Computed values

* MgNi3Sc4 [Im-3m]: BEEF-vdW volume per atom 17.4 Å³/atom
* Au2Ga2S3Te [C2]: LDA volume per atom 22.2 Å³/atom
* Nb3TeSe8 [C2/m]: rVV10 volume per atom 24.3 Å³/atom
* Sn2SSe [P4/mmm]: r²SCAN volume per atom 25.9 Å³/atom
* HgInF [P4/nmm]: r²SCAN volume per atom 21.7 Å³/atom
* Sr2Pd5Au5 [Pmmm]: r²SCAN volume per atom 19.9 Å³/atom
* RbCdBiI6 [P312], under an applied pressure of 1.5 GPa: PBEsol volume per atom 41.0 Å³/atom
* orthorhombic TNSe: r2SCAN+rVV10 volume per atom 22.1 Å³/atom
* W3Co3Al2 [R32]: r²SCAN volume per atom 13.4 Å³/atom
* Hf2MnRu [P4/mmm]: r²SCAN volume per atom 17.1 Å³/atom
* Ti3SiB [Cmcm], under an applied pressure of 4 GPa: HSE06 volume per atom 13.7 Å³/atom
* HgI [I4/mmm], at 0.5 GPa: rev-vdW-DF2 volume per atom 34.6 Å³/atom; vs observed: HgI (I4/mmm) at ambient pressure: volume = 34.92 Å³/atom (150 K, diffraction)